DFT results

ScHf3C4 (P2/c) by r²SCAN -> imaginary part of the dielectric constant due to interband transitions at 0.5 eV 46, imaginary part of the dielectric constant due to interband transitions at 0.75 eV 23, imaginary part of the dielectric constant due to interband transitions at 1 eV 24, imaginary part of the dielectric constant due to interband transitions at 1.25 eV 19, imaginary part of the dielectric constant due to interband transitions at 1.5 eV 15, imaginary part of the dielectric constant due to interband transitions at 2 eV 11
SiGe4C (P3m1), +2.25% uniaxial strain along [1-100], other dimensions held by r²SCAN -> wavenumber of the lowest-lying optical phonon at the Brillouin zone centre (negative if imaginary) 70.57 1/cm
delafossite PdCoO2 (R-3m), neutral antisite Co on the Pd sublattice (Co(Pd)), 28 atoms per supercell by LDA -> density of states within about 0.4 eV of the Fermi energy 0.569 states/eV per atom, spin polarization near the Fermi level -14.96 %, M_tot per cell 0.965 Bohr magnetons, max. atomic spin moment ms 1.133 Bohr magnetons
La2Rh3Au4 (Fmmm) by r²SCAN -> 5d-projected electron count per Au site in the occupied bands 9.6, centre of gravity of the occupied Au 5d states with respect to the Fermi energy -4.63 eV
Sc3GaPb (Pm-3m) by PET-OMAD-S (machine-learned potential) -> wavenumber of the lowest-lying optical phonon at the Brillouin zone centre (negative if imaginary) 60.61 1/cm
Ta5NbTe12 (C2/m) by r2SCAN+rVV10 -> electric field gradient Vzz at Nb -8.26 ×10²¹ V/m², asymmetry parameter of the electric field gradient at Nb 0.01, abs(CQ) for Nb 63.9 MHz, highest zero-field quadrupole resonance frequency of the Nb nuclei 10.7 MHz
Y2CuAu3Si4 (P-4m2) by r²SCAN -> D(EF) with spin-orbit interaction 0.25 per eV per atom
RbCuAm2S4 (Cmcm) by r²SCAN -> abs(CQ) for Cu 10.0 MHz, highest zero-field quadrupole resonance frequency of the Cu nuclei 5.47 MHz
rock salt InN by r²SCAN -> volume per atom 13 Å³ per atom [expt.: InN (P63mc): volume = 15.39 Å³/atom (diffraction)]
NbNi2Ga (Fm-3m), using the VNi2Ga cell parameters by PBEsol -> wavenumber of the lowest-lying optical phonon at the Brillouin zone centre (negative if imaginary) 171.7 1/cm
RhPd, (0001)-oriented film, t_film ≈ 9 Å, surface ∥ parent {0001}_hex, Ni replacing the outermost Pd by HSE06 -> theoretical VBM–CBM gap 0.0 eV
sodalite-type Mg4P6N12S, substitutional Tb on the Mg site (Tb(Mg)), in the growth limit that most favours this defect by r2SCAN with HSE06 band edges -> energy of defect formation with the Fermi level at the gap centre 1.11 eV
Re4Ge7 (P-4c2) by r2SCAN shifted to the HSE06 gap -> theoretical excess of the optical onset over the energy gap 0.26 eV, lowest photon energy with direct absorption coefficient α_dir ≥ 10 μm⁻¹ 1.67 eV, direct-transition absorption coefficient α(589 nm) 37 per μm, photovoltaic efficiency limit of a 0.5 μm film from direct optical transitions 24.6 %
Sr2AlO4 (I4/mmm) by r²SCAN -> absorption cross section per particle volume (C_abs/V) for a small sphere immersed in water, 400 to 700 nm 13 μm²/μm³, absorption cross section per particle volume (C_abs/V) for a small sphere immersed in water, 700 to 1350 nm 13 μm²/μm³
LuAlB2O6 (R-3), substitutional Zn on the Al site (Zn(Al)), 1 out of 4 by r²SCAN -> substitutional energy 6.5 eV
Mg2Al3InO8 (Cm) by MACE-MPA-0 (machine-learned potential) -> wavenumber of the lowest-lying optical phonon at the Brillouin zone centre (negative if imaginary) 43.49 1/cm